## wurtzite InP (space group P63mc)
DFT-LDA results
bulk modulus: 72 GPa
experiment: InP (F-43m): bulk modulus 71 GPa (from measured elastic constants)

## Ta3B2 (space group P4/mbm, tetragonal)
DFT (PBE) results
bulk modulus: 262 GPa

## Cs3HgBr5 (space group I4/mcm)
r2SCAN+rVV10 results
bulk modulus: 14 GPa

## reidite-type HfSiO4
PET-OMAD-S (machine-learned potential) results
bulk modulus: 247 GPa

## TiCu (space group Pnma)
DFT (PBEsol) results
bulk modulus: 134 GPa

## Cu
DFT-LDA results
bulk modulus: 184 GPa
experiment: bulk modulus 140 GPa (293 K, soft)

## GdIrPt (space group Imma, orthorhombic)
r2SCAN meta-GGA results
bulk modulus: 193 GPa

## L12 NbZn3
DFT (PBEsol) results
bulk modulus: 141 GPa